SrLaO2Br (space group Cmcm), temperature: 300 / self-consistent phonons (a learned potential corrected by r2SCAN, on DFT's structure as the potential relaxed it when warm) / SCPH lattice vibrational free energy at room temperature (r2SCAN-corrected machine-learned force field) -16.0 meV/atom / S$_{vib}$ (300 K, SCPH, r2SCAN-corrected MLIP) 165.5 J/(mol K)
MgMoO$_4$ (space group #63), temperature: 300 / PET-OMAD, anharmonic (SCPH), at 300 K (on a structure that the potential relaxed and DFT didn't) / MLIP-based SCPH volume V at room temperature 13.33 Å3/atom / vibrational entropy at room temperature from SCPH with a machine-learning potential 112.8 J/(mol K) [expt.: MgMoO4 (C2/m): volume 13.23 Å³/atom (293 K, diffraction), standard entropy 118.8 J/(mol K) (298 K)]